DFT results

Ba1 Fe1 La1 O6 Sb1 [Cm]
functional: DFT (r2SCAN)
largest on-site spin moment: 3.625 Bohr magnetons

ordered Zr0.5Hf0.5N [Pmma]
functional: WC
DOS near EF (about ±0.2 eV): 0.272 states/eV per atom

HgCdSeS [R3m], V on Cd's site, in the growth that favours it most
functional: r²SCAN+rVV10 with HSE06 band edges
remark: further charges may be stable
defect formation energy E^f for a mid-gap Fermi level: 0.84 eV

Ba1 La2 Mn2 O7 [I4/mmm]
functional: DFT (r2SCAN)
remark: the magnetic order is undecided
largest local moment: 3.38 Bohr magnetons
magnetisation μ0M: 0.58 T
absolute spin polarisation at the Fermi level: 100 %
ferromagnetic stabilization energy relative to the lowest competing magnetic order: 0.0 meV per magnetic atom

Pd1 Pt1 V6 [Pm-3]
functional: DFT-PBEsol
DOS near EF (about ±0.2 eV): 1.470 states/eV per atom

MnF4 [P42/mnm]
functional: r²SCAN+U+rVV10
largest magnetic moment from the spin density integrated over an atomic sphere: 2.34 Bohr magnetons
E(best non-AM order) − E(best AM order): -3.8 meV per magnetic atom

Ge1 K1 S4 Y1 [P21], at T = 300 K
functional: r²SCAN+rVV10
κL ∥ a (within one 100 nm grain): 1.2 W m-1 K-1
κL along b in a single 100 nm grain: 1.2 W m-1 K-1
lattice thermal conductivity along the c axis within a single 100 nm grain: 0.57 W m-1 K-1

Cr2P2O7 [P21/c], on the lattice of Co2P2O7
functional: hybrid DFT (HSE06)
theoretical band gap: 3.3 eV

In3 O6 Sc1 [Ibca]
functional: DFT (r2SCAN)
total magnetic moment per atom: 0.0 μ_B/atom

In1 Se3 Si1 [P-31m], (10-13) slab, outermost layer Se, subsurface Se, half a layer of Si, Se, In, Se and Se, from the bulk band edges
functional: hybrid DFT (HSE06)
surface electron affinity (EA): 4.7 eV

B1 Co3 [I-4]
functional: G₀W₀@PBEsol
τe at 2 eV (G₀W₀, PBEsol starting point): 2.8 fs
inelastic mean free path λ for electrons at 2 eV from one-shot GW with a PBEsol starting point: 0.9 nm
inelastic mean free path λ for electrons at 5 eV from one-shot GW with a PBEsol starting point: 0.4 nm
inelastic lifetime τ of 2 eV holes from PBEsol-based G0W0: 2.2 fs
hot-hole inelastic scattering length at 2 eV by G0W0 starting from PBEsol: 0.2 nm
ratio of majority-spin to minority-spin electron inelastic mean free paths at 2 eV (G0W0 on PBEsol): 4.4

La1 Sc3 [Cmmm]
functional: MACE-MPA-0 (machine-learned potential)
ΔHf: 0.1 eV/atom

Gd1 Sc1 Si1 [I4/mmm], +3% (001) biaxial strain
functional: DFT-PBEsol
lattice parameter a: 4.292 Å
lattice parameter c: 15.24 Å
calculated density: 5.449 g/cm³
⟨dNN⟩: 2.920 Å
smallest first-neighbour distance of gadolinium: 3.013 Å
maximum first-shell Gd–neighbour separation r_max: 3.135 Å
measured: unstrained Gd1 Sc1 Si1 (I4/mmm): a = 4.234, c = 15.443 Å (powder X-ray diffraction)

B3 H4 Na1 O7 [C2/c]
functional: DFT (r2SCAN)
formation energy relative to the convex hull: 0.0 meV atom⁻¹
cohesive energy of the solid: 5.23 eV/atom
calculated density: 2.08 g/cm³
measured: density = 2.037 g/cm³ (ameghinite, single crystal, calculated from X-ray cell)

Fe1 Nb8 [Fmmm], under 4 GPa
functional: hybrid DFT (HSE06)
DOS near EF (about ±0.2 eV): 0.763 states/eV per atom

Cl6 In1 Na1 Th1 [P-31c]
functional: r²SCAN+rVV10
mean Bader charge on sodium atoms: 0.88 e
mean Bader charge on indium atoms: 0.85 e
mean Bader charge on thorium atoms: 2.62 e
mean Bader charge on chlorine atoms: -0.73 e

In3GaN2As2 [P3m1]
functional: hybrid DFT (HSE06)
DOS near EF (about ±0.2 eV): 0.078 states/eV per atom

Cd2 Eu1 I6 [R-3m]
functional: r²SCAN+rVV10 shifted to the HSE06 gap
no(589 nm): 2.20
refractive index at 589 nm for light polarized along c: 2.09

Sn2 Y1 Zn1 [P4/nmm]
functional: DFT (r2SCAN)
mean atomic volume: 23 Å3/atom

Ca1 Cl6 Mn1 Rb2 [Fm-3m]
functional: hybrid DFT (HSE06)
highest Mn on-site moment magnitude within atom-centered spheres: 4.48 Bohr magnetons

As1 Bi1 Na2 Se4 [P2/m]
functional: r²SCAN+rVV10
EFG Vzz (Bi): 3.03 ×10²¹ V/m²
asymmetry parameter η of the Bi EFG tensor: 0.39
absolute value of eQV_zz/h at the bismuth nucleus: 30.9 MHz
highest nuclear quadrupole resonance frequency of bismuth: 5.08 MHz
EFG Vzz (As): -1.08 ×10²¹ V/m²
asymmetry parameter η of the As EFG tensor: 0.05

Ag1 Al4 Pt1 Sr2 [Amm2]
functional: DFT (r2SCAN)
EFG Vzz (Ag): 5.91 ×10²¹ V/m²

SrCaGe2TeS3 [Pm]
functional: DFT-PBEsol
minimum optical phonon frequency ω_min at the Γ point (imaginary modes negative): 32.75 1/cm

Mg2(BO3)F [Pnma], holes
functional: r²SCAN+SOC
remark: The holes are so heavy that they may hop rather than move in bands, which the calculation assumes
peak thermoelectric power factor per relaxation time at 300 K: 15 ×10¹⁰ W/(m K² s)
peak thermoelectric power factor per relaxation time at 600 K: 14 ×10¹⁰ W/(m K² s)
peak thermoelectric power factor per relaxation time at 900 K: 13 ×10¹⁰ W/(m K² s)